Calculated properties

| crystal | symmetry | experiment | method | result |
|---|---|---|---|---|
| BaAg6Zn6 | Immm | - | r2SCAN | formation energy -0.1 eV per atom |
| MnNa4O6Sb | P1 | - | r2SCAN+U | volume magnetization μ0M 0.34 T |
| Pt3Si | Pm-3m | - | PBEsol | lowest zone-centre optic mode frequency (negative when imaginary) -69.35 cm⁻¹ |
| C4H8N2O3 | P2_1 | optical gap 4.95 eV (powder, 300 K, optical absorption onset) | SCAN | calculated band gap 4.8 eV |